{"formula": "sinoite (disilicon dinitride oxide)", "xc": "PBE0", "shear modulus (isotropic average) [GPa]": 102, "orientation-averaged Young's modulus [GPa]": 248, "Poisson coefficient ν in the isotropic approximation": 0.214, "stiffness matrix element C11 [GPa]": 337, "stiffness matrix element C12 [GPa]": 90.7, "stiffness matrix element C13 [GPa]": 58.4, "experimental value": "shear modulus = 90.6 GPa (polycrystal, 100% dense, ultrasonic pulse-echo overlap and resonance), Young's modulus = 216.5 GPa (polycrystal, 100% dense, ultrasonic pulse-echo overlap and resonance), Poisson's ratio = 0.2 (ceramic, hot-pressed)"}